Calculated properties

rhombohedral Hg4MgS2Se3 [R3m], constrained to the MgCd4S2Se3 lattice | HSE06 | calculated direct gap E_g,dir 0.384 eV
NaInAs2O7 [C2] | mBEEF | calculated direct gap E_g,dir 3.283 eV
SiGeO4 [I41/a] | HSE06+D3(BJ) | calculated direct gap E_g,dir 5.842 eV
6H-Ta2Ba4O9 [P6_3/m], +1.2% strain applied along the [1-100] axis | PBEsol | calculated direct gap E_g,dir 4.094 eV
trigonal GaB2P2Sb [P3m1] | HSE06 | calculated direct gap E_g,dir 1.175 eV
triclinic C4H5N3O5 [P-1], (001)-plane biaxial strain: +1.5% | DSH | calculated direct gap E_g,dir 5.670 eV
rhombohedral C3H12AlN [R3m] | HSE06+D3(BJ) | calculated direct gap E_g,dir 6.832 eV
rhombohedral ZnCd2BeTe4 [R3m], +3% biaxial strain parallel to (0001), zero out-of-plane strain | MS0 | calculated direct gap E_g,dir 1.222 eV
orthorhombic Bi2GeO5 [Cmc2_1] | HSE12s | calculated direct gap E_g,dir 4.018 eV [experiment: Bi2GeO5 (orthorhombic, Cmc21): optical gap 3.35 eV (powder, nanostructure, from absorption edge near 370 nm, nanosheet microflowers, UV-vis diffuse reflectance)]
monoclinic C2H6Mg [P2_1/c] | r²SCAN+D3(BJ) | calculated direct gap E_g,dir 4.155 eV
rhombohedral NaSbSe2 [R3m] | M06-SX | calculated direct gap E_g,dir 1.653 eV [experiment: NaSbSe2 (Fm-3m): band gap 1.3 eV (298 K, approximate)]
monoclinic ZnHgMg4O6 [C2/m] | CAM-B3LYP | calculated direct gap E_g,dir 6.159 eV
ScSbSe3 [P21/m], -1% uniaxial strain along [100] | DD-RSH-CAM | calculated direct gap E_g,dir 1.589 eV
tetragonal ZrBi2Ag2O4Se2 [I4/mmm] | r²SCAN+D3(BJ) | calculated direct gap E_g,dir 1.491 eV
monoclinic Pb5S2Se2Te [C2/m], -0.75% strain applied along the [010] axis | GW (G0W0 from HSE06) | calculated direct gap E_g,dir 0.826 eV
monoclinic AlGa2B2As5 [Cm], (010)-plane biaxial strain: -1% | PBEsol | calculated direct gap E_g,dir 0.290 eV
tetragonal ordered Mg0.5Zn0.5Se [P-4m2], under 2 GPa | PBEsol+D3(BJ) | calculated direct gap E_g,dir 1.992 eV
rhombohedral AuCa2N [R3m] | HSE06 (remark: doubtful: the result may have an error that comes from the set-up or the analysis) | calculated direct gap E_g,dir 1.254 eV
NiZrGe half-Heusler | HSE06 | calculated direct gap E_g,dir 1.433 eV | directionally averaged hole effective mass (harmonic mean) 0.486 m₀ | polycrystalline shear modulus in the Voigt-Reuss-Hill approximation 90.80 GPa | VRH Young's modulus 227.3 GPa | C11 270.5 GPa | C12 93.51 GPa
SnTe [Pnma] | MS1 (remark: doubtful: the gap is so narrow that the bands may be crossed or inverted) | calculated direct gap E_g,dir 0.561 eV [experiment: SnTe (rock salt, Fm-3m): band gap 0.18 eV]
orthorhombic Lu2S3 (lutetium(III) sulfide) [Pnma], constrained to the Sb2S3 lattice | PBEsol+D3(BJ) | calculated direct gap E_g,dir 1.719 eV
trigonal Zr3S2Se4 [P3m1] | CAM-B3LYP | calculated direct gap E_g,dir 4.231 eV
cubic BiLi2IO6 [Fm-3m] | r²SCAN+D4 | calculated direct gap E_g,dir 2.681 eV
bromellite (beryllia), under 2 GPa | HSE06 | calculated direct gap E_g,dir 9.624 eV [experiment: BeO (P63mc) at ambient pressure: band gap 10.6 eV]
orthorhombic Ga2InScS6 [Imm2] | r²SCAN | calculated direct gap E_g,dir 0.564 eV
orthorhombic Mg3TeSe2 [Immm], (010)-plane biaxial strain: +2% | GLLB-SC | calculated direct gap E_g,dir 2.365 eV
triclinic C3H20Cl2N2O5Pt [P-1], under 1 GPa | DD-r²SCANH | calculated direct gap E_g,dir 5.650 eV
Ca2CdBi2 [Cmc21] | HSE06 | calculated direct gap E_g,dir 0.388 eV | directionally averaged hole effective mass (harmonic mean) 0.073 m₀
chalcopyrite CdGeP2 [I-42d], +1.6% biaxial strain in the (110) plane | PBEsol | calculated direct gap E_g,dir 0.688 eV [experiment: unstrained CdGeP2 (I-42d): band gap 1.8 eV]
rhombohedral In4Pb3O9 [R32], constrained to the Ba3In4O9 lattice | LAK | calculated direct gap E_g,dir 2.545 eV
cubic Al6GaBN8 [F-43m], under 1.5 GPa | r²SCAN | calculated direct gap E_g,dir 3.827 eV
monoclinic Cd4CaSr3O8 [Pm] | HSE06 | calculated direct gap E_g,dir 2.044 eV